trigonal RuRh in P3̄m1, no. 164 | r²SCAN | cell volume per atom 13.6 Å³/atom
tetragonal KCo₂Se₂ in I4/mmm, no. 139 | r²SCAN | max. atomic moment 0.63 μ_B | saturation magnetic polarisation Js 0.14 T [experimental value: ordered moment = 0.6 μB (for Co, give or take 0.1, at 3.5 K, by neutron diffraction, on a powder)]
orthorhombic TlSiI₃ in Pna2₁, no. 33 | r²SCAN+rVV10 | calculated density 5.46 g/cc | decomposition energy (negative if stable) 170 meV atom⁻¹ | energy of cohesion 2.64 eV/atom
hexagonal TiWCo₆ in P6̄m2, no. 187 | r²SCAN (remark: without LO-TO splitting) | maximum zone-center phonon frequency (no LO-TO splitting) 319 cm-1
orthorhombic MgRhB₄ in Cmmm, no. 65 | r²SCAN | cell volume per atom 9.4 Å³/atom
Ga5SbP4 in Cm | HSE | formation energy from the elements -0.43 eV/atom
trigonal ScInAl₂N₄ in P3m1, no. 156, P = 4.5 GPa | GGA-PBE | cell volume per atom 12.7 Å³/atom
rhombohedral La₂MgNiO₆ in R3̄, no. 148 | GGA-PBE | calculated density 6.47 g/cc | decomposition energy (negative if stable) -44 meV atom⁻¹ | energy of cohesion 5.86 eV/atom